Calculated properties

According to r²SCAN, PbCdUO6 (space group Pmma) has a modulus of rigidity of 45 GPa and a Young's modulus of elasticity of 122 GPa. In the lab, Ta5Sb4 (I4/m) shows a volume of 20.62 Å³/atom (293 K, diffraction). According to r²SCAN, Ta₅Sb₄ (space group No. 87) has a volume per atom of 21.1 A^3/atom.